Simulation summary

Ti3Ir/AlGaN2(10-10) interface / r²SCAN with HSE06 band edges (remark: this method failed its lab check) / electron barrier 1.64 eV / hole barrier 2.55 eV
C5H7N3OS2 (space group P-1) / r²SCAN+rVV10 / bulk over shear modulus 1.90 / longitudinal sound speed 3.94 km/s / transverse sound speed 2.19 km/s / mean sound speed 2.44 km/s / Debye temperature 335 K / minimum lattice thermal conductivity 0.98 W/(m K)
SrPd2Al intermetallic (space group P63/mmc) / r²SCAN (remark: metallic, and in good metals electrons carry most of the heat) / electronic thermal conductivity by Wiedemann Franz at 300 K 68 W/(m K) / bulk over shear modulus 2.27 / longitudinal sound speed 3.96 km/s / transverse sound speed 2.09 km/s / mean sound speed 2.33 km/s / Debye temperature 248 K / minimum lattice thermal conductivity 0.58 W/(m K)
BaZn2AgGa intermetallic (space group I4mm) / r²SCAN / formation energy -0.28 eV/atom
Ga16W2O24Se3S (space group Pm) / HSE06+D3 / calculated least direct gap 2.18 eV / density 6.66 g/cm³ / energy above competing phases 39 meV/atom
Sr3Pd3Zn (space group C2/m) / r²SCAN / mean Bader charge (Sr) 1.30 e / mean Bader charge (Pd) -1.28 e / mean Bader charge (Zn) -0.05 e
Ba2SnO2Se2 (space group I4/mmm) / r²SCAN / field gradient Vzz (O) 11.1 ×10²¹ V/m² / field gradient's asymmetry (O) 0.18 / quadrupole coupling size (O) 6.88 MHz / highest NQR line (O) 2.05 MHz / field gradient Vzz (Se) 32.3 ×10²¹ V/m² / field gradient's asymmetry (Se) 0.00
Na2In2GeS6 (space group Cc), on the r2SCAN+rVV10 structure / CAM-B3LYP / calculated least direct gap 6.10 eV; vs experimental value: band gap = 3.17 eV (powder, 298 K, UV-vis diffuse reflectance)